Measured properties

Experiments find that Li2MnP2O7 (P21/c, 48 atoms per cell, 295 K, diffraction) has a conventional cell volume of 531.9 Å³.

Experiments find that NbAl3 (TiAl3 type, I4/mmm, Z = 4, face-centred tetragonal cell) has a conventional cell volume of 254.3 Å³.

Experiment gives Sb3Ir (Im-3, 32 atoms per cell, diffraction) a conventional cell volume of 791.3 Å³.

Experiment gives CeRh2As2 (tetragonal CaBe2Ge2-type, P4/nmm, Z = 2, 294 K, powder x-ray diffraction with LaB6 standard) a conventional cell volume of 180.7 Å³.

Experiments find that EuO (rock-salt, Fm-3m, Z = 4) has a conventional cell volume of 136 Å³.

Experiments find that SbIF10 (Ibca, Z = 8, 233 K, diffraction) has a conventional cell volume of 1416 Å³.

Experiment gives CdIn2Se4 (α, P-42m, 7 atoms per cell, 300 K) a conventional cell volume of 196.1 Å³.

Experiment gives KO2 (I4/mmm, 6 atoms per cell, diffraction) a conventional cell volume of 109 Å³.